Calculated properties

Sr2ScPt4Ga3 in P-4m2; HSE06; DOS near E_F (about ±0.2 eV) 0.303 states/eV per atom
CuSn4 in Ccce, +2% uniaxial strain along [010]; HSE06; DOS near E_F (about ±0.2 eV) 0.389 states/eV per atom; σ (uniaxial, tension positive) 1.925 GPa
monoclinic ScOF in P2_1/c; r2SCAN; volume 11.4 Å3/atom; vs expt.: volume = 11.46 Å³/atom (diffraction)
Zr4Zn2O in C2/m; r2SCAN; B_0 131 GPa
Ta2NbW6Al3 in Immm; PET-OMAD-S (machine-learned potential) (remark: doubtful: it relaxed to a cell whose proportions differ from the given one's by over 8%); frequency of the highest optical mode at Γ in the computed cell 329.6 cm⁻¹; energy relative to the composition-weighted average of TaW2Al and NbW2Al in their Fm-3m forms -1.309 meV/atom
RbTlSe3 in Cmc2_1; r2SCANh; calculated E_g 1.36 eV
KSmS2(0001)/MgBr2(0001) interface; r2SCAN+rVV10; ideal work of separation (W_sep) 0.13 J m⁻²; minimum interfacial distance 3.17 Å; interface dipole Δ -0.34 eV
La2AlN3 in C2/c, hole-type charge carriers; r2SCAN + SOC; maximum S²σ/τ at 300 K 13 ×10¹⁰ W/(m K² s); maximum S²σ/τ at 600 K 23 ×10¹⁰ W/(m K² s); maximum S²σ/τ at 900 K 29 ×10¹⁰ W/(m K² s)
TiRuSb in Pnma; r2SCAN; avg. Im ε_inter for λ from 800 to 2500 nm 24
BaYCuTe3 in Cmcm, at 300 K; r2SCAN+rVV10; a-axis lattice thermal conductivity 2.5 W/(m K); lattice thermal conductivity along the b axis 1.0 W/(m K); lattice thermal conductivity κ_l in the c direction 1.3 W/(m K)
InAt3 in C2/m, Hg_In, 1 in 8; rVV10; substitution energy E_sub 1.36 eV
Cu2NiGeS4 in C2; r2SCAN; energy above the convex hull 10 meV/atom; crystal binding energy relative to isolated atoms 3.95 eV per atom; mass per unit volume 4.48 g/cm^3
RuRhPt6 in C2/m; r2SCAN; average QTAIM atomic volume of Ru 13.1 Å³; average QTAIM atomic volume of Rh 13.5 Å³; average QTAIM atomic volume of Pt 15.5 Å³
HfTa2Nb2C5 in C2/m, neutral Hf-on-Ta antisite, 30-atom cell, from the pure elements; PET-OMat-S (machine-learned potential); ΔE_f -0.83 eV
ScMgB in R-3m; r2SCAN; ε″ (interband, 0.5 eV) 69; ε″ (interband, 0.75 eV) 32; ε″ (interband, 1 eV) 22; ε″ (interband, 1.25 eV) 18; ε″ (interband, 1.5 eV) 13; ε″ (interband, 2 eV) 15
Bi5CN4 in I4/m; PBEsol (remark: doubtful); mean NN distance 2.289 Å; a-axis lattice constant 8.266 Å; c 4.927 Å; average nearest-neighbor distance at the 6-coordinate Bi site 2.578 Å
CuMo6Te6 in C2/m; r2SCAN+rVV10; calculated electronic band gap E_g with SOC included 0.00 eV
15R-ZnS in R3m, -1.5% uniaxial strain along [1-100]; r2SCAN; ⟨ε_⊥⟩ 0.438 %
Sn3Se2S2 in C2/m, conduction electrons; HSE06 + SOC; maximum S²σ/τ at 300 K 8.0 ×10¹⁰ W/(m K² s); maximum S²σ/τ at 600 K 23 ×10¹⁰ W/(m K² s); maximum S²σ/τ at 900 K 37 ×10¹⁰ W/(m K² s)
CaTaO2N in I4/mcm; r2SCAN; E_coh (SOC) 6.64 eV per atom
PbMgSeTe in R3m; HSE06; calculated E_g 0.89 eV
Mn2Pt3Zn in P4/mmm; r2SCAN; Mn 3d electron count per atom (filled states) 5.5; occupied Mn 3d band center relative to the Fermi level -3.54 eV; Pt 5d electron count per atom (filled states) 9.2; occupied Pt 5d band center relative to the Fermi level -3.75 eV; Zn 3d electron count per atom (filled states) 10; occupied Zn 3d band center relative to the Fermi level -7.62 eV
BaNiO2(010) in Cmcm, terminated by Ba over 2 O; r2SCAN+U; E − E_VBM of occupied surface states 0.15 eV; azimuthally averaged tensile surface stress 1.1 N/m
Zr2Co3Ru in P6_3/mmc; r2SCAN; formation energy from the elements -0.27 eV per atom
K2NiF4-type Ca2SiO4 in I4/mmm; r2SCAN; CBM effective mass 0.64 m_0
thortveitite-type In2Si2O7; HSE06; electron complexity factor (HSE06) 1; HSE06 conduction-band effective mass in the light-mass direction 0.37 m_0; HSE06 electron effective mass along the heaviest direction 0.43 m_0; assured HSE06 conduction-band complexity factor 1; assured DOS mass m_d* for electrons from HSE06 0.38 m_0; minimum vertical separation between the two lowest conduction bands near the CBM (HSE06, up to 5 eV) 3.52 eV
Bi2ZnTiO6 in P4mm; r2SCAN shifted to the HSE06 gap + SOC; calculated onset–gap separation (E_onset − E_gap) 0.72 eV; E_onset (direct absorption, α = 10/μm) 3.27 eV; direct-transition absorption coefficient α(589 nm) 0.00 per μm; ideal PCE at 0.5 μm absorber thickness (direct transitions only) 3.1 %
wurtzite-stannite Cu2CdGeS4 in Pmn2_1; r2SCAN; magnetic moment per atom 0.00 μB/atom
ZrGeTe4 in Cmc21, (010) surface; r2SCAN+D4; VBM depth below vacuum 4.88 eV
Mn3C2 in Pnma; r2SCAN; volume 9.2 Å3/atom
zircon-type DyAsO4, hole-type charge carriers; r2SCAN + SOC; Seebeck coefficient (1e+18 cm⁻³ doping, 300 K) 748 μV/K; Seebeck coefficient (1e+19 cm⁻³ doping, 300 K) 550 μV/K; Seebeck coefficient (1e+20 cm⁻³ doping, 300 K) 356 μV/K; Seebeck coefficient (1e+21 cm⁻³ doping, 300 K) 179 μV/K
K2CdPb in Cmcm; r2SCAN + SOC (remark: The undoped crystal's own electrons and holes change the coefficient by 10 μV/K or more up to 10¹⁸ per cm³ at 300 K, up to 10²⁰ at 600 K and up to 10²⁰ at 900 K, and the second set's often at heavier doping and lower temperature too. Those values, of which some even have their sign reversed, hang on the gap, and on giving electrons and holes the same relaxation time. r2SCAN usually makes a gap too narrow. HSE06 gives these bands a gap of 0.36 eV); intrinsic S at 300 K -53 μV/K; intrinsic S at 600 K -87 μV/K; intrinsic S at 900 K -96 μV/K